With r2SCAN meta-GGA, we obtain for Cs₃Mo₂Br₉ (space group R3m) a formation energy of -1.39 eV/atom.
With r2SCAN+rVV10, we obtain for Na₂Hg₃PbBi₄ (space group P4/mmm) a spin polarisation of the current, negative for the minority spin of 0.0 %.
Calculations on Na₂La₂HgO₅ (space group R-3m) with r2SCAN meta-GGA yield a theoretical least direct gap of 2.43 eV.
Calculations on AlBNP (space group P3m1) (P = 2 GPa) with HSE06 hybrid DFT yield a theoretical smallest direct gap of 2.334 eV.
With DFT (PBEsol), we obtain for cubic CdSe (space group F-43m) (uniaxial [001] strain of -1.6%) a hole mass (harmonic mean over directions) of 0.116 m_e, a shear modulus (Hill average) of 15.24 GPa, a Young's modulus (Hill average) of 41.70 GPa, an energy relative to the unstrained cell of 0.567 meV/atom and a uniaxial stress, positive in tension of -0.361 GPa. Experiment gives CdSe (F-43m) a Young's modulus of 53 GPa (film, on GaSb (211)B substrate, nanoindentation). Experiment gives unstrained CdSe (P63mc) a hole mass of 0.6 m_e and a shear modulus of 15.3 GPa.
Calculations on Ta₂O₄ICl (space group C2/m) with r2SCAN+rVV10 yield a net magnetic moment of 0.00 μB/atom.
Calculations on HfFeCo (space group Imma) with r2SCAN meta-GGA yield a largest atomic moment of 2.51 μB, a magnetisation of 0.80 T, a size of the spin polarisation at Fermi level of 32 % and a lead of parallel spins over the best other order of 58 meV per magnetic atom.
With r2SCAN meta-GGA, we obtain for AgYS₂ (space group Fd-3m) a density-of-states mass of the electrons of 1.343 mₑ, an electron mass in the lightest direction of 0.871 mₑ, an electron mass in the heaviest direction of 0.871 mₑ, an electrons' distance to the next band at their edge of 0.00 eV, a density-of-states mass of the holes of 3.689 mₑ and a hole mass in the lightest direction of 0.68 mₑ.
Calculations on K₃BaMgSn (space group P4/nmm) with r2SCAN meta-GGA yield a theoretical band gap of 0.00 eV.
Calculations on Cu2Sb-type MnAlGe (space group P4/nmm) with r2SCAN+rVV10 yield a volume of 14.7 Å³/atom. When it is measured, the volume is 15.15 Å³/atom (diffraction).
With HSE06+D3, we obtain for KNb₃O₆(SeO₃)₂ (space group R-3m) a volume of 14.4 Å³/atom.
With r2SCAN meta-GGA, we obtain for Ba7Ga2Sb6 (space group R3) a density of 5.37 g/cm³, an energy above competing phases of 8 meV/atom and a cohesive energy of 3.50 eV/atom. As measured, Ba7Ga2Sb6 (cubic) has a density of 5.536 g/cm³ (120 K, calculated from X-ray cell).
Calculations on RbSbF₆ (space group R-3) with r2SCAN meta-GGA yield a volume of 16.1 Å³/atom.
Calculations on TaMoC2 (space group R-3m) with r2SCAN+rVV10 yield a volume of 10.7 Å³/atom.
With DFT (PBE), we obtain for CaPd₂O₄ (space group I4₁/a) a volume of 12.5 Å³/atom.
With DFT (PBEsol), we obtain for ScGaAl₂N₄ (space group P4mm) (uniaxial [001] strain of +1%) a transverse speed of sound in a polycrystal of 5.839 km/s and an elastic Debye temperature of 907.9 K.